Calculated properties

| formula | space group | system | theory | remark | result | experiment |
|---|---|---|---|---|---|---|
| K₂Pd₂NpS₄ | C2/m, monoclinic | - | DFT-r2SCAN | - | magnitude of the spin contribution to the neptunium magnetic moment in the presence of SOC 2.83 μ_B | - |
| C₃₀H₂₄MnN₄O₈ | P-1, triclinic | - | r²SCAN+rVV10 | - | second-order elastic constant C44 11.0 GPa; second-order elastic constant C55 21.0 GPa; second-order elastic constant C66 11.3 GPa; second-order elastic constant C14 1.4 GPa; second-order elastic constant C15 9.0 GPa; second-order elastic constant C16 -12.3 GPa | - |
| Mg3Sb2 | P-3m1 | - | DFT-r2SCAN | - | shear modulus μ 19 GPa; E 51 GPa | shear modulus 15.7 GPa (resonant ultrasound spectroscopy), Young's modulus 41 GPa (approximate value) |
| InAl₂P₃ | Imm2, orthorhombic | - | DD-r²SCANH with spin-orbit coupling | - | lowest direct band-to-band transition energy minus band gap in DD-r2SCANH 0.13 eV | - |
| InGaBr4 | P2/c | - | r²SCAN+rVV10 | - | electric field gradient Vzz at Ga -1.02 ×10²¹ V/m²; quadrupole asymmetry parameter for gallium 0.74; modulus of the gallium nuclear quadrupole coupling e²Qq/h 4.23 MHz; highest NQR transition frequency for Ga 2.30 MHz | - |
| CdBe4Te5 | I-4m2 | Na on Cd's site | r²SCAN+rVV10, against HSE06's band edges | - | acceptor transition level relative to the valence band maximum 0.13 eV; ionization energy of the deepest defect level, measured from the nearer band edge 0.13 eV | - |
| V6PdSb | Pm-3 | - | DFT-PBEsol | - | spin polarisation near the Fermi level -1.49 %; Hill-averaged shear modulus GH 52.31 GPa; Hill-averaged Young's modulus 144.1 GPa; elastic stiffness c11 311.3 GPa; elastic stiffness c12 137.7 GPa; elastic stiffness c44 36.80 GPa | - |
| Ra(OH)Br | Pnma | - | DFT-r2SCAN | - | electron effective mass mn* (density of states) 0.33 m0; NC (300 K) 4.8e+18 cm⁻³; energy separation between the two lowest conduction bands 0.72 eV; hole mass 2.2 m0; hole DOS mass mdh 2.2 m0; effective density of states in the valence band at 300 K 8.4e+19 cm⁻³ | - |
| Ca₃In₂Ga₄ | C2/m, monoclinic | - | DFT-r2SCAN | - | average interband dielectric loss factor ε″ over the 800–2500 nm band 23 | - |
| Co₂TiO₄ | Imma, orthorhombic | - | r²SCAN+U shifted to the HSE06 gap | - | long-wavelength index of refraction 2.21; electronic dielectric constant 4.90; real refractive index (589 nm) 2.33; long-wavelength birefringence 0.134; optical anisotropy Δn (589 nm) 0.175; threshold energy for direct absorption of 1 per micrometer 2.93 eV | - |
| CaCu₂S₂ | P-3m1, trigonal | (0001) surface plane, outermost layer Cu, subsurface S, from the bulk band edges | DFT-HSE06 | - | surface IP 5.24 eV | - |
| Ru₅Pt | P-62m, hexagonal | - | DFT-r2SCAN | - | absorption cross section per particle volume (C_abs/V) for a small sphere immersed in water, 400 to 700 nm 5.8 μm²/μm³; absorption cross section per particle volume (C_abs/V) for a small sphere immersed in water, 700 to 1350 nm 2.3 μm²/μm³ | - |
| Cu(HSeO₃)₂·2H₂O | P2₁/c, monoclinic | - | r²SCAN+rVV10 shifted to the HSE06 gap | - | RI at 589 nm (along b) 1.72; refractive index along the a axis at 589 nm 1.76; refractive index n for 589 nm light polarised normal to (001) 1.83 | - |
| Ir₂B | P6₃/mmc, hexagonal | dilute solid solution of tin | DFT-r2SCAN | - | E_sol(Sn_Ir) 1.13 eV; heat of solution of tin on the iridium sublattice at the solubility limit 1.74 eV; relaxation volume of Sn on the Ir site 5.9 Å^3 | - |
| LaMgNiAl | Cmc21 | - | DFT-r2SCAN | metallic, and in good metals electrons carry most of the heat | ratio of bulk modulus to shear modulus 1.70; longitudinal sound velocity vL 4.88 km/s; speed of sound (transverse waves) 2.80 km/s; Debye velocity 3.11 km/s; Debye characteristic temperature 339 K; glass limit of κ_lat 0.78 W m⁻¹ K⁻¹ | - |
| ordered Ta₀.₅Nb₀.₅As₀.₅P₀.₅ | Cm, monoclinic | - | DFT-PBEsol | - | formation energy -0.87 eV per atom | - |
| ilmenite-type MgSnO₃ | - | (10-14) surface plane, outermost layer a half-occupied layer of O, subsurface 2 O and MgSn, from the bulk band edges | DFT-HSE06 | - | surface IP 8.68 eV | - |
| Al3B | P-3m1 | - | DFT-r2SCAN | - | formation energy 0.01 eV per atom | - |
| CaPtGe₂ | Immm, orthorhombic | - | DFT-r2SCAN | - | absorption cross section per particle volume (C_abs/V) for a small sphere immersed in water, 400 to 700 nm 17 μm²/μm³; absorption cross section per particle volume (C_abs/V) for a small sphere immersed in water, 700 to 1350 nm 6.8 μm²/μm³ | - |
| C₅H₁₀N₂O₂ | P2₁/c, monoclinic | - | r²SCAN+rVV10 | - | energy above the ground-state hull 77 meV/atom; cohesive energy 4.48 eV per atom; density 1.33 g/cm^3 | - |
| BaFeRuGe₂ | I-4m2, tetragonal | - | DFT-r2SCAN | - | density 6.90 g/cm^3; energy relative to competing phases 98 meV/atom; cohesive energy 4.51 eV per atom; density of states at the Fermi energy 0.39 per eV per atom | - |
| Mg₂TlIn | R-3m, rhombohedral | - | DFT-r2SCAN | - | (ρλ)_max (worst transport axis) 12.9 ×10⁻¹⁶ Ω m² | - |
| BaNiPu₂N₄ | Cmcm, orthorhombic | - | DFT-r2SCAN | - | total magnetic moment per atom 0.75 μB per atom | - |
| AgCuGeSe₃ | Cc, monoclinic | - | DFT-r2SCAN | - | second-order elastic constant C11 92.8 GPa; second-order elastic constant C12 44.8 GPa; second-order elastic constant C13 38.1 GPa; second-order elastic constant C22 101 GPa; second-order elastic constant C23 40.4 GPa; second-order elastic constant C33 91.5 GPa | - |